Calculated properties

Formula	Symmetry	Case	experiment	Functional	Remark	Result
(10-17) Y2SiTe surface	R-3m	-	-	r²SCAN	-	E_surf 0.83 J m⁻²
hexagonal GdInO3	-	-	-	r2SCAN shifted to the HSE06 gap	-	direct optical absorption onset E_onset at 1 μm⁻¹ 3.81 eV; calculated onset–gap separation (E_onset − E_gap) 0.37 eV; direct optical absorption onset E_onset at 10 μm⁻¹ 4.57 eV; direct contribution to the absorption coefficient at 589 nm 0.00 per μm; ideal solar cell efficiency for a 0.5 μm thick absorber with direct absorption only 0.3 %
Y2PtGa2	C2/m	-	-	r²SCAN	-	average Y Bader charge 1.68 e; average Pt Bader charge -1.84 e; average Ga Bader charge -0.76 e
Ti12Fe12N5	F-43m	double counting: fixed, bands: r2scan, kelvin: 600	-	r2SCAN+DMFT at 600 K with a fixed double counting	-	DMFT magnetic-ion character of the band-edge states (lesser of the two edge values, 0 if there is no gap or a broad band defines it) 0.00 %
Ti2CoNiIr2Ga2	P-4m2	-	-	r²SCAN	-	bulk elastic modulus 211 GPa
Mg6IrPt2	P-3m1	-	-	r²SCAN	-	density of states at the Fermi level 0.33 per eV per atom
C7H5CuN5O3	P-1	-	-	HSE	-	calculated smallest direct band-gap energy E_g,dir 4.02 eV
olivine-type MgAl2S4	-	at 300 K	-	r²SCAN	-	lattice thermal conductivity κ_L in the a direction 3.5 W/m-K; LTC along the b-axis 5.4 W/m-K; phonon thermal conductivity parallel to c 7.3 W/m-K
LiPb3SiSe4I3	P63	-	-	HSE	-	calculated smallest direct band-gap energy E_g,dir 3.17 eV; density 5.89 g/cm³; formation energy ΔE_cp relative to the most competing phases 16 meV atom⁻¹
Cu7GaSi2	I4/mmm	-	-	r²SCAN	-	cell volume per atom 13.1 Å³ per atom
La4PTe2S	P2/m	(111) surface, ending in 2 La over PTe2S	-	r2SCAN+rVV10	-	E_surf 0.72 J m⁻²
BaSn2S5	Pccn	-	-	r2SCAN+rVV10	-	Ba-projected mean phonon frequency 78 cm⁻¹; Sn-projected mean phonon frequency 141 cm⁻¹; S-projected mean phonon frequency 231 cm⁻¹
TiTaGe2Sb2	P4mm	-	-	r²SCAN	-	C11 216 GPa; C12 79.5 GPa; C13 63.6 GPa; C33 250 GPa; C44 84.3 GPa; C66 115 GPa
RbZn2(BO3)Br2	R32	-	optical gap = 5.79 eV (UV absorption edge)	HSE	-	calculated smallest direct band-gap energy E_g,dir 5.37 eV; calculated band gap with SOC 5.37 eV
(NH4)2CrCl6	Fm-3m	-	-	r2SCAN+U+rVV10	-	E_f -0.80 eV/atom
rutile SnO2	-	nitrogen–vacancy pair moving on the oxygen sublattice, +1 charge state	-	r²SCAN	-	migration energy along [0 0 1] 1.96 eV; maximum saddle-point energy of jumps in which the solute moves 1.96 eV; upper limit of the migration energy for three-dimensional diffusion 2.19 eV
ScNb2B6	P-31m	neutral Sc vacancy, 54-atom cell, from the pure elements	-	GGA-PBEsol	-	defect formation energy 4.00 eV
BaCa2Zr2O7	Imm2	-	-	HSE	-	calculated smallest direct band-gap energy E_g,dir 5.10 eV; calculated band gap with SOC 4.52 eV
TiTaFePt	F-43m	-	-	MACE-MPA-0 (machine-learned potential)	-	wavenumber of the lowest-lying optical phonon at the Brillouin zone centre (negative if imaginary) 71.09 cm⁻¹
Ca2Rh5B4	Fmmm	-	-	r²SCAN	-	C44 74.8 GPa; C55 83.4 GPa; C66 74.2 GPa
CdGaSbTe	R3m	holes	-	r2SCAN + spin-orbit coupling	The undoped crystal's own electrons and holes change the coefficient by 10 μV/K or more up to 10¹⁸ per cm³ at 300 K, up to 10¹⁹ at 600 K and up to 10¹⁹ at 900 K, and the second set's often at heavier doping and lower temperature too. Those values, of which some even have their sign reversed, hang on the gap, and on giving electrons and holes the same relaxation time. r2SCAN usually makes a gap too narrow. HSE06 gives these bands a gap of 0.41 eV	S (900 K, doping 1e+18 cm⁻³) -87 uV/K; S (900 K, doping 1e+19 cm⁻³) 130 uV/K; S (900 K, doping 1e+20 cm⁻³) 193 uV/K; S (900 K, doping 1e+21 cm⁻³) 76 uV/K
VO	F-43m	-	-	GGA-PBEsol	not the ground state	total magnetic moment per atom 0.90 μB/atom
KTiPSe5	C2/m	-	-	HSE	-	calculated energy gap 1.64 eV
Y2MoO6	I41/acd	-	-	r2SCAN shifted to the HSE06 gap	-	refractive index in the long-wavelength limit 2.12; ε_∞ 4.48; refractive index n (λ = 589 nm) 2.18; Δn(λ → ∞) 0.080; birefringence at 589 nm 0.090; ν_d 26
KRaY(BO3)2	R3m	-	-	r²SCAN	-	energy above the convex hull 0.0 meV atom⁻¹; energy of cohesion 6.28 eV/atom; density 5.01 g/cm³; ΔE_f with SOC -3.021 eV/atom
zinc-blende BeS	F-43m	-	-	a thermal average over PBEsol's bands (fitted to HSE06's, with spin-orbit coupling)	-	valence-band conductivity effective mass based on HSE06 bands 0.774 mₑ
InTi3Se6	R-3	-	-	r2SCAN+rVV10	-	unscreened Drude plasma energy 2.18 eV; minimum principal-axis bare plasma energy ħω_p,min 0.81 eV; energy of the lowest plasmon mode 6.79 eV; solar absorptance α_s (opaque) 63 %; luminous transmittance T_lum for a 10 nm thin film 58 %; width of the energy range where the principal components of Re ε differ in sign 0.10 eV
CH4N2Se	P4/nmm	at 0.5 GPa	-	GW (G₀W₀@r2SCAN)	-	calculated energy gap 6.44 eV
Zr3NiIr2In2Al	Amm2	-	-	r²SCAN	-	density of states at the Fermi level with spin-orbit coupling 0.37 per eV per atom
ordered In0.5Ga0.5As	I-42d	point defect V(In)^0, In-rich	-	r²SCAN	-	defect formation energy 3.70 eV
CoAuO2	P63/mmc	-	-	r2SCAN+U	-	calculated energy gap 0.68 eV
MgSiPSb	I212121	-	-	r²SCAN	without LO-TO splitting	ω_max(Γ) 433 cm⁻¹